[DFT (r2SCAN)] Ti3P (space group P42/n), (001) surface, ending in Ti over Ti and TiP: tensile surface stress averaged over directions = 1.1 N/m
[DFT (r2SCAN)] AlFe6V (space group P4/mmm): states at the Fermi level = 0.52 per eV per atom
[DFT-LDA] AuSCl (space group P-1): volume = 21 Å³/atom
[DFT (PBEsol)] BaCaS2 (space group R-3m): mean electronic relative permittivity = 5.220, long-wavelength refractive index (mean over directions) = 2.285, birefringence (extraordinary less ordinary index) = 0.021
[hybrid DFT (HSE06)] Ga2O9V4 (space group C2/c): sizes of the largest moments within atomic spheres (V) = 1.52 μB
[DFT (r2SCAN)] BGa2Zr6 (space group P-62m): volume = 19 Å³/atom
[hybrid DFT (HSE06)] wurtzite ZnSe (space group P63mc): volume = 23 Å³/atom [observed: volume = 22.39 Å³/atom (diffraction)]
[r2SCAN with spin–orbit coupling] Cu2RbTaTe4 (space group Ama2) (remark: The undoped crystal's own electrons and holes change the coefficient by 10 μV/K or more up to 10¹⁸ per cm³ at 900 K, and the second set's often at heavier doping and lower temperature too. Those values hang on the gap, and on giving electrons and holes the same relaxation time. r2SCAN usually makes a gap too narrow. HSE06 gives these bands a gap of 1.70 eV): undoped carriers of each sign (900 K) = 1.3e+17 per cm³
[r2SCAN+rVV10 with HSE06 band edges] Cl4I2Rb2Se (space group I4/m), missing chlorine atom (VCl): transition level above valence band (+1/0) = 0.83 eV, transition level below conduction band (+1/0) = 1.17 eV, transition level above valence band (0/-1) = 1.39 eV, transition level below conduction band (0/-1) = 0.62 eV
[DFT (r2SCAN)] Sn0.881Ge0.119O2 (space group P42/mnm), random-alloy phase: mixing energy = 17.2 meV/atom, interaction parameter = 0.491 eV per shared site, density = 6.85 g/cm³, volume above Vegard's law = 0.1 %
[HSE06 with spin–orbit coupling] Au2HfTe3 (space group C2/m): undoped Seebeck coefficient (600 K) = -65 μV/K, undoped Seebeck coefficient (900 K) = -61 μV/K
[DFT (r2SCAN)] MgFeRh4Al2 (space group P4/mmm): magnetic moment = 0.6 μB/atom
[DFT (r2SCAN)] BaLiLuS3 (space group Cmcm): hole mass (along c) = 0.44 m_e, hole mass (along a) = 1.2 m_e, hole mass (along b) = 1.6 m_e
[hybrid DFT (HSE06)] Ca2Ga6La (space group P6/mmm), (10-10) face, 12.7 Å film: calculated band gap = 0.0 eV
[DFT (r2SCAN)] Ta3Rh (space group P4/mmm): reflectance (450 nm) = 53 %, reflectance (550 nm) = 62 %, reflectance (633 nm) = 63 %, reflectance (650 nm) = 64 %
[r2SCAN+U] triclinic NaO6Si2Ti: electrons per atom (filled shells, Ti 3d) = 2.1, band centre from the valence band top (filled shells, Ti 3d) = -3.29 eV, electrons per atom (filled shells, Si 3p) = 0.9, band centre from the valence band top (filled shells, Si 3p) = -7.13 eV, electrons per atom (filled shells, O 2p) = 5.2, band centre from the valence band top (filled shells, O 2p) = -5.32 eV
[hybrid DFT (HSE06)] MnSc2SnO6 (space group R3): sizes of the largest moments within atomic spheres (Mn) = 4.19 μB
[HSE06+D3] gamma-gallium selenide (space group R3m), +2.4% uniaxial strain along [1-100]: volume = 25 Å³/atom [observed: unstrained GaSe (P63/mmc): volume = 24.13 Å³/atom (diffraction)]
[DFT (r2SCAN)] monoclinic HfO2 (space group P21/c), Al on Hf's site next to interstitial F (remark: Al_Hf–F_i(0) can rearrange into a lower defect; Al_Hf–F_i can rearrange into a lower defect): transition level above valence band (0/-2) = 1.22 eV
[hybrid DFT (HSE06)] BBe2FO3 (space group R-3c), nitrogen incorporated on the oxygen sublattice (NO), 1 in 18: calculated widest gap near the Fermi level = 3.791 eV, calculated gap between filled and empty levels = 3.746 eV, net spin moment of the cell = 1 μB, largest spin moment on one atom = 0.492 μB
[DFT (r2SCAN)] SrZn2MoN4 (space group Pc): formation energy = -0.6 eV/atom
[r2SCAN+rVV10] RbEu2I5 (space group P21/c): band centre from the valence band top (filled shells, I 5p) = -3.76 eV
[DFT (r2SCAN)] Na2GeTeO6 (space group P-31c), neutral O vacancy, O-rich: formation energy = 3.1 eV
[DFT (r2SCAN)] Ba2Pt5Au12 (space group R-3m): states at the Fermi level per eV per atom of its element (Ba 5d) = 0.29, states at the Fermi level per eV per atom of its element (Pt 5d) = 0.66, states at the Fermi level per eV per atom of its element (Au 5d) = 0.097
[r2SCAN with HSE06 band edges] CaSnO3 (space group Pnma), N on O's site, site 8d at 0.2 0.55 0.7, in the growth that favours it most: formation energy with Fermi level at valence band top (charge +1) = 1.64 eV, formation energy with Fermi level at valence band top (charge 0) = 3.21 eV, formation energy with Fermi level at valence band top (charge -1) = 5.83 eV
[hybrid DFT (HSE06)] Si3Sr5 (space group I4/mcm), Sr 3d5/2 core electrons: binding energy from the Fermi level = 132.12 eV
[DFT (r2SCAN)] GaO6Sc3 (space group Cmc21): highest phonon frequency = 753 cm-1, highest longitudinal phonon frequency at gamma = 753 cm-1, mean phonon frequency = 377 cm-1, Debye temperature of the mean phonon frequency = 723 K, widest phonon gap = 18 cm-1, zero point energy = 70.1 meV/atom
[r2SCAN+rVV10] Na (111)/Rh2P (111) interface: work of separation = 1.42 J/m², shortest distance across = 2.85 Å, contact potential = -2.03 eV
[r2SCAN+U] Li2FeV(PO4)2(OH)2 (space group P-1): electron density of states mass = 14 m_e, effective density of conduction states at 300 K = 1.4e+21 per cm³, distance to the next conduction band of its spin = 0.01 eV, hole mass = 6.6 m_e, hole density of states mass = 7.5 m_e, effective density of valence states at 300 K = 5.1e+20 per cm³
[DFT (r2SCAN)] F6MgRu (space group R-3): nearest neighbours (Ru–F) = 1.92 Å, nearest neighbours (Mg–F) = 1.98 Å
[DFT (r2SCAN)] PtGaSn (space group F-43m): states at Fermi level with spin-orbit coupling = 0.29 per eV per atom
[HSE06 with spin–orbit coupling] AlP/In0.3125Al0.6875P on AlP(110): electron barrier from the first layer into the second = -0.007 eV, hole barrier from the first layer into the second = -0.405 eV, calculated first layer's gap = 2.250 eV, calculated second layer's gap = 1.838 eV